Calculated properties

PET-OMAD-S (machine-learned potential) run on AlB2-type YB₂ finished: min. optical phonon freq. at Γ (imag. as negative) = 349.3 cm-1, mean coefficient of linear thermal expansion at T = 300 K = 7.387 ppm/°C, basal-plane linear expansion coefficient α⊥ at 300 K = 7.933 ppm/°C, αc at 300 K = 6.295 ppm/°C, heat-capacity-weighted average of the mode Grüneisen parameters at 300 K = 1.347, Cp at 300 K = 54.57 J/(mol K); vs lab value: linear thermal expansion coefficient = 8.5 10⁻⁶/K (AlB2 type, along c, 293 to 873 K), linear thermal expansion coefficient = 9.4 10⁻⁶/K (in the basal plane, 300 to 900 K), linear thermal expansion coefficient = 8.5 10⁻⁶/K (along c, 300 to 900 K)